orthorhombic KNa2NpO4 (space group Fmmm, no. 69)
functional: DFT-r2SCAN
hole mass (along c): 5.3 m_e
hole mass (along a): 20 m_e

La5AgS8 (space group I-4)
functional: DFT-r2SCAN
hole mass (in the ab plane): 0.87 m_e
hole mass (along c): 33 m_e

CsPbBr3 (space group P4/mbm)
functional: r²SCAN+rVV10
hole mass (in the ab plane): 0.27 m_e
hole mass (along c): 0.22 m_e
experiment: CsPbBr3 (Pnma): hole mass 0.24 m_e (single crystal, angle-resolved photoelectron spectroscopy)

rhombohedral SrAl2As2 (space group R-3m, no. 166)
functional: r²SCAN+rVV10
hole mass (in the ab plane): 0.50 m_e
hole mass (along c): 0.091 m_e

TbDyAg2S4 (space group Cmm2)
functional: DFT-r2SCAN
hole mass (along c): 0.71 m_e
hole mass (along b): 0.74 m_e
hole mass (along a): 0.74 m_e

monoclinic La2LuRhO6 (space group P21/c, no. 14)
functional: DFT-r2SCAN
hole mass (at 2° from the normal to the ab plane): 2.5 m_e
hole mass (along b): 2.9 m_e
hole mass (at 2° from a): 3.7 m_e

monoclinic C9H12N4O (space group P21, no. 4)
functional: r²SCAN+rVV10
hole mass (along b): 1.4 m_e

BiMgO3 (space group P21/c)
functional: DFT-r2SCAN
hole mass (at 3° from a): 1.6 m_e
hole mass (along b): 1.6 m_e
hole mass (at 3° from the normal to the ab plane): 12 m_e

triclinic Ra2Rh3O8 (space group P-1, no. 2)
functional: DFT-r2SCAN
hole mass (at 18° from a): 3.4 m_e
hole mass (at 18° from b): 4.0 m_e
hole mass (at 6° from the normal to the ab plane): 6.7 m_e

orthorhombic YWN3 (space group Pmc21, no. 26)
functional: DFT-r2SCAN
hole mass (along c): 0.76 m_e
hole mass (along b): 1.2 m_e
hole mass (along a): 2.3 m_e

monoclinic (CO2)(Cl2) (space group C2/m, no. 12)
functional: r²SCAN+rVV10
hole mass (at 8° from a): 2.0 m_e
hole mass (at 8° from the normal to the ab plane): 5.5 m_e

monoclinic Na2MgHfS4 (space group P2/m, no. 10)
functional: DFT-r2SCAN
hole mass (along b): 0.67 m_e
hole mass (along a): 1.1 m_e
hole mass (normal to the ab plane): 6.6 m_e

tetragonal Cu2GaAsSe4 (space group I-42m, no. 121)
functional: DFT-r2SCAN
hole mass (in the ab plane): 0.54 m_e
hole mass (along c): 2.0 m_e

tetragonal Sb2O(SO4)2 (space group P41212, no. 92)
functional: DFT-r2SCAN
hole mass (in the ab plane): 3.7 m_e
hole mass (along c): 1.5 m_e

monoclinic C6H14CuO8 (space group P21/c, no. 14)
functional: r²SCAN+rVV10
hole mass (at 19° from a): 33 m_e

trigonal RbAgPtCl6 (space group P312, no. 149)
functional: r²SCAN+rVV10
hole mass (in the ab plane): 23 m_e
hole mass (along c): 23 m_e

trigonal NiCr5O9 (space group P-3, no. 147)
functional: r²SCAN+U
hole mass (in the ab plane): 13 m_e

Li5VCl8 (space group Cmmm)
functional: r²SCAN+U
hole mass (along a): 20 m_e
hole mass (along c): 38 m_e

AcBrCl2 (space group Pm)
functional: r²SCAN+rVV10
hole mass (along b): 2.4 m_e
hole mass (at 13° from the normal to the bc plane): 3.0 m_e
hole mass (at 13° from c): 10 m_e

K2MnInCl6 (space group P-1)
functional: r²SCAN+U+rVV10
hole mass (at 12° from the normal to the ac plane): 1.6 m_e
hole mass (at 6° from a): 6.7 m_e

monoclinic NbMn2P12 (space group C2/c, no. 15)
functional: DFT-r2SCAN
hole mass (along b): 1.9 m_e
hole mass (at 26° from a): 4.8 m_e
hole mass (at 26° from the normal to the ab plane): 21 m_e

orthorhombic ZnCoRhO4 (space group Imma, no. 74)
functional: r²SCAN+U
hole mass (along c): 1.4 m_e
hole mass (along b): 1.7 m_e
hole mass (along a): 3.2 m_e

orthorhombic Li2BaPH (space group Cmcm, no. 63)
functional: DFT-r2SCAN
hole mass (along c): 0.28 m_e
hole mass (along a): 0.51 m_e
hole mass (along b): 4.4 m_e

rhombohedral B3N3H3F3 (space group R-3c, no. 167)
functional: r²SCAN+rVV10
hole mass (along c): 1.2 m_e

RbMgAlH6 (space group Imma)
functional: DFT-r2SCAN
hole mass (along c): 0.64 m_e
hole mass (along a): 1.5 m_e
hole mass (along b): 1.6 m_e

K3NpO4(OH)2·2H2O (space group P21/c)
functional: DFT-r2SCAN
hole mass (at 6° from [10−1]): 4.3 m_e
hole mass (along b): 6.3 m_e
hole mass (at 5° from [101]): 11 m_e

orthorhombic OsOF3 (space group Cmcm, no. 63)
functional: r²SCAN+rVV10
hole mass (along c): 0.38 m_e
hole mass (along b): 2.5 m_e

C11H9N5OS (space group P-1)
functional: r²SCAN+rVV10
hole mass (at 17° from [1−11]): 3.2 m_e
hole mass (at 16° from [10−1]): 10 m_e

monoclinic La2CoMnO6
functional: r²SCAN+U
hole mass (at 2° from a): 0.91 m_e
hole mass (along b): 0.93 m_e
hole mass (at 2° from the normal to the ab plane): 1.5 m_e

triclinic C12H28Cl2CuN4O2 (space group P-1, no. 2)
functional: r²SCAN+rVV10
hole mass (at 5° from [111]): 0.84 m_e
hole mass (at 4° from [1−11]): 10 m_e

tetragonal Li2NpF8 (space group I4/mmm, no. 139)
functional: DFT-r2SCAN
hole mass (in the ab plane): 9.4 m_e

trigonal Y2Sc4Se9 (space group P-3c1, no. 165)
functional: r²SCAN+rVV10
hole mass (in the ab plane): 0.80 m_e
hole mass (along c): 0.33 m_e